Compound & Space group & System & Functional & Remark & Cell volume per atom [Å³ per atom] & experimental value \\
\hline
Lu & P63/mmc & at 1.5 GPa & PBE+D3 & - & 26.9 & Lu (P63/mmc) at ambient pressure: volume 29.69 Å³/atom (diffraction) \\
KBaLu(BO3)2 & R3m & - & r2SCAN & - & 13.4 & - \\
Ba4O12SnTi3 & R3m & - & rigid-ion Morse (force field) & doubtful & 13.1 & - \\
YCd & Pm-3m & - & r2SCAN & - & 26.1 & volume 25.72 Å³/atom (diffraction) \\
HgTe3Tl4 & I4/mcm & - & r2SCAN+rVV10 & - & 30.5 & - \\
Ge5B2O13 & C2 & - & PBE & - & 28.9 & - \\
RbK2InP2 & Ibam & - & r2SCAN+rVV10 & - & 32.4 & - \\
Au2LiY & Fm-3m & - & r2SCAN & - & 19.9 & - \\
FeIK2O6 & R-3m & - & r2SCAN & - & 13.3 & - \\
H3Ta2W & Cccm & - & r2SCAN & - & 9.9 & - \\
BaSb2Te4 & P4/mmm & - & r2SCAN+rVV10 & - & 34.6 & - \\
BiKS2 & Fd-3m & - & PBE & - & 27.6 & BiKS2 (R-3m): volume 27.18 Å³/atom (293 K, diffraction) \\
AgRb2Se4V & I-42m & - & r2SCAN+rVV10 & - & 27.7 & AgRb2Se4V (Fddd): volume 30.71 Å³/atom (diffraction) \\
BaIn4P & Cmcm & - & r2SCAN & - & 29.9 & - \\
OSr2Te & P4/nmm & - & r2SCAN+rVV10 & - & 26.8 & - \\
NiSc3 & P6_322 & - & PBE & - & 22.7 & - \\
ordered Zr0.5Ti0.5N & R-3m & - & r2SCAN & - & 10.8 & - \\
CaCu5 & P6/mmm & - & LDA & - & 13.8 & - \\
CNSTl & Pbcm & - & r2SCAN & - & 21.7 & - \\
Cu2LaSi2 & I4/mmm & - & MACE-MPA-0 (machine-learned potential) & - & 17.3 & - \\
C16 NiZr2 & I4/mcm & - & r2SCAN & - & 18.3 & volume 18.47 Å³/atom (diffraction) \\
CuN2Nb & C2/m & - & r2SCAN+rVV10 & - & 12.3 & - \\
w-BN & P6_3mc & - & revPBE+D3(BJ) & - & 5.8 & BN (F-43m): volume 5.91 Å³/atom (diffraction) \\
D022 Al3V & - & ε_[110] = +1.5%, uniaxial & LDA & - & 14.0 & - \\
BaSbZn & P3m1 & - & r2SCAN+rVV10 & - & 30.4 & - \\
AlIRb2S2 & Ama2 & - & HSEsol & - & 37.3 & - \\
LiNbO3-type NiO3Pb & - & - & r2SCAN+U & - & 11.8 & - \\
B3N & P-4m2 & - & r2SCAN & - & 6.7 & - \\
F4Ni5O8V2 & P-1 & - & r2SCAN & - & 11.0 & - \\
B2LaN3 & P-62m & - & r2SCAN & - & 11.5 & - \\
Ni2O5S & I4_1/amd & - & PBE+U & - & 11.4 & - \\
hcp Cd & P63/mmc & at 3 GPa & SevenNet-0 (machine-learned potential) & - & 21.5 & Cd (P63/mmc) at ambient pressure: volume 21.59 Å³/atom (diffraction) \\